| Formula | Symmetry | System | lab value | Theory | Remark | Result |
|---|---|---|---|---|---|---|
| trigonal Fr3MoCl6 | P-31c, #163 | - | - | r2SCAN+U+rVV10 | - | energy above hull 63 meV/atom; density 3.95 g/cm³; formation energy with spin-orbit coupling -1.855 eV/atom |
| rhombohedral MnFe2Zn4 | R-3m, #166 | - | - | DFT-PBEsol | - | elastic constant C44 33.58 GPa; largest spin moment on one atom 2.132 μB |
| monoclinic Sr2PtGe2 | C2/m, #12 | - | - | DFT (r2SCAN) | - | mean Bader basin volume (Sr) 20.1 Å³; mean Bader basin volume (Pt) 28.6 Å³; mean Bader basin volume (Ge) 28.3 Å³ |
| InPO4 | P6222 | - | InPO4 (Cmcm): volume = 11.75 Å³/atom (diffraction) | DFT (r2SCAN) | - | volume 18.2 Å³/atom |
| amorphous Sn51In23Hf17Zn9 oxide | - | - | - | r2SCAN+rVV10 | a learned potential made the glass | density 7.04 g/cm³ |
| monoclinic K2SrCeSe4 | P2/m, #10 | T/K = 600 | - | r2SCAN+rVV10 | - | median speed (heat carriers along the worst direction) 0.98 km/s; median lifetime (heat carriers along the worst direction) 5.4 ps |
| barite (barium sulfate) | - | electrons | - | HSE06+SOC | - | highest power factor over relaxation time (300 K) 3.8 ×10¹⁰ W/(m K² s); highest power factor over relaxation time (600 K) 8.8 ×10¹⁰ W/(m K² s); highest power factor over relaxation time (900 K) 15 ×10¹⁰ W/(m K² s) |
| tetragonal InBi2 | I4/mmm, #139 | - | - | r2SCAN+rVV10 | - | interband ε2 (0.5 eV) 42; interband ε2 (0.75 eV) 30; interband ε2 (1 eV) 28; interband ε2 (1.25 eV) 41; interband ε2 (1.5 eV) 32; interband ε2 (2 eV) 28 |
| tetragonal ErPSe4 | I4_1/acd, #142 | - | - | DFT (r2SCAN) | - | shear modulus 22 GPa; Young's modulus 55 GPa |
| NiC4O4·4H2O | C2/c | - | - | r2SCAN+U+rVV10 | - | elastic constant (C11) 39.2 GPa; elastic constant (C12) 47.1 GPa; elastic constant (C13) 14.9 GPa; elastic constant (C22) 123 GPa; elastic constant (C23) 24.9 GPa; elastic constant (C33) 44.0 GPa |
| rhombohedral potassium iodate (KIO3) | R3c, #161 | - | - | G₀W₀@r2SCAN (with r2SCAN's spin-orbit coupling added) | - | calculated least direct gap by G0W0 with spin-orbit coupling 5.05 eV; calculated excess of the least direct gap over the band gap by G0W0 with spin-orbit coupling 0.00 eV |
| G-phase Ti6Ni7Al16 | - | - | - | DFT (r2SCAN) | - | plasma energy 2.4 eV; root mean square Fermi speed 0.33 ×10⁶ m/s; coupling weighted logarithmic mean phonon energy 17 meV; coupling weighted root mean square phonon energy 24 meV; lambda times mean square phonon energy 170 meV²; phonon energy below which half of lambda lies 19 meV |